{"formula": "CsRbCd2Sb2", "sg": "P4mm", "case": "Si substituting for Sb (site 1 of 2), 1 in 8", "xc": "DFT (r2SCAN)", "lattice constant a [Å]": 4.870, "lattice constant c [Å]": 8.945, "mean distance from the doped site to its 4 nearest neighbours [Å]": 2.775, "change in volume per atom [%]": -1.934}
{"formula": "La5YAu4Zn2", "sg": "No. 107", "xc": "DFT (r2SCAN)", "lattice constant a [Å]": 5.292, "lattice constant c [Å]": 22.34, "density [g/cm³]": 9.036, "mean distance to the nearest neighbour [Å]": 3.183}
{"formula": "WReSeS3", "case": "two-dimensional structure, uniaxial strain of -1% parallel to the shortest primitive vector", "xc": "DFT (r2SCAN)", "lattice constant a [Å]": 3.151, "lattice constant b [Å]": 5.639, "mean distance to the nearest neighbour [Å]": 2.409, "height between the outermost atoms [Å]": 3.276, "shortest distance from Re to its first shell of neighbours [Å]": 2.370, "longest distance from Re to its first shell of neighbours [Å]": 2.536}
{"formula": "NiTiO3", "sg": "R3c", "case": "Sb substituting for Ni, 1 in 8", "xc": "DFT (r2SCAN)", "remark": "not the ground state", "lattice constant a [Å]": 5.092, "lattice constant c [Å]": 13.76, "mean distance from the doped site to its 6 nearest neighbours [Å]": 2.215, "change in volume per atom [%]": 3.059}
{"formula": "spodumene (LiAlSi2O6)", "xc": "r2SCAN+D3", "lattice constant a [Å]": 9.459, "lattice constant b [Å]": 8.355, "lattice constant c [Å]": 5.205, "cell angle β [degrees]": 110.37, "observed": "a = 9.465, b = 8.393, c = 5.219 Å (single crystal, single-crystal XRD at ambient pressure, on the paper's own axes)"}
{"formula": "Tl3TaS4", "sg": "No. 217", "xc": "vdW-DF3-opt2", "lattice constant a [Å]": 7.666, "observed": "a = 7.67 Å (diffraction)"}
{"formula": "PdSn2", "sg": "I41/acd", "xc": "OFR2", "lattice constant a [Å]": 6.492, "lattice constant c [Å]": 24.441, "observed": "a = 6.492, c = 24.363 Å (tetragonal, powder XRD)"}
{"formula": "CaMn2Sb2", "sg": "No. 164", "case": "+2% isotropic strain within the (0001) plane", "xc": "DFT (PBEsol)", "remark": "not the ground state", "lattice constant a [Å]": 4.258, "lattice constant c [Å]": 7.427, "density [g/cm³]": 5.604, "mean distance to the nearest neighbour [Å]": 2.694, "shortest distance from Ca to its first shell of neighbours [Å]": 3.142, "longest distance from Ca to its first shell of neighbours [Å]": 3.142, "observed": "unstrained CaMn2Sb2 (P-3m1): a = 4.52, c = 7.456 Å (single crystal, 120 K, single-crystal XRD)"}
{"formula": "B1 KCl", "xc": "vdW-DF-cx", "lattice constant a [Å]": 6.293, "observed": "a = 6.29 Å (300 K)"}
{"formula": "YAlO3", "sg": "Pnma", "xc": "vdW-DF3-opt2", "lattice constant a [Å]": 5.335, "lattice constant b [Å]": 7.394, "lattice constant c [Å]": 5.188, "observed": "a = 3.68 Å (perovskite, pseudocubic one-formula cell, on the paper's own axes)"}
{"formula": "BaSr3Ti4O12", "sg": "P4/mmm", "case": "K substituting for Sr (site 1 of 2), 1 in 6", "xc": "DFT (r2SCAN)", "lattice constant a [Å]": 3.930, "lattice constant c [Å]": 15.74, "mean distance from the doped site to its 12 nearest neighbours [Å]": 2.809, "change in volume per atom [%]": 0.213}
{"formula": "O3-LiMoO2", "xc": "DFT (r2SCAN)", "lattice constant a [Å]": 2.769, "lattice constant c [Å]": 16.07, "density [g/cm³]": 6.299, "mean distance to the nearest neighbour [Å]": 2.069, "mean distance from Mo to its 6 nearest neighbours [Å]": 2.119, "observed": "a = 2.866, c = 15.474 Å (neutron powder diffraction)"}